First-principles data

MgBeSe2 [I-42d] | HSE06 | theoretical bandgap 3.62 eV
palmierite-type Sr3V2O8 | PBE | average volume per atom 14.5 Å³ per atom; vs experiment: volume = 14.10 Å³/atom (diffraction)
Cs2MnPdF6 [Fm-3m] | r²SCAN+U | E_form -2.59 eV atom⁻¹
MgTi4C2S [P-6m2] | r2SCAN | E_form -0.98 eV atom⁻¹
(001) BiBr2Cl surface [C2/m] | HSE06, with the vacuum from r²SCAN+rVV10 | surface ionization energy (HSE06) 7.69 eV | E_vac − E_CBM (HSE06, most stable face) 4.11 eV
KY(CO3)2 [P312] | r2SCAN | magnetic moment 0.00 μB per atom
K2Te [Fm-3m], pressurized to 3 GPa | PBE+D4 | average volume per atom 39.1 Å³ per atom; vs experiment: K2Te (Fm-3m) at ambient pressure: volume = 45.15 Å³/atom (diffraction)
Nb3SeBr7 [P3m1] | r2SCAN | calculated density 5.09 g/cm^3 | E_compound − E_competing phases -59 meV per atom | cohesive energy of the solid 3.99 eV atom⁻¹